Task: estimate the revPBE+D3 result for rutile RuO₂.
Answer: formation energy per atom -0.9 eV/atom
In the lab, it shows a formation enthalpy of -305.1 kJ/mol, or -1.054 eV/atom (298 K, Kubaschewski thermochemical tables).